Simulation summary

As measured, MnNi6O8 (Fm-3m) has a volume of 9.60 Å³/atom (diffraction). Within HSE06, murdochite-type MnNi6O8 is found to have a V/N of 9.6 Å³ per atom.
Y2SbS3 (space group P-3m1) was studied in r²SCAN+rVV10, where its V/N equals 27.1 Å³ per atom.
Within r²SCAN+rVV10, AlBi3Se6 (space group Cmc21) is found to have a V/N of 27.7 Å³ per atom.
Within PET-OMAD-S (machine-learned potential), Bi2SrS6 (space group P-31m) is found to have a V/N of 27.0 Å³ per atom.
V8Hf3TlO24 (space group P1) was studied in HSE06, where its V/N equals 14.2 Å³ per atom.
MoVGa2O6 (space group C2/c) was studied in r²SCAN+U, where its V/N equals 12.3 Å³ per atom.
CoScC2 (space group Amm2) was studied in r²SCAN, where its V/N equals 10.4 Å³ per atom.
Within r²SCAN, Mn5TaTi4 (space group P4/mmm) is found to have a V/N of 13.9 Å³ per atom.
PtZnBaTe3 (space group Pmc21) was studied in r²SCAN, where its V/N equals 30.2 Å³ per atom.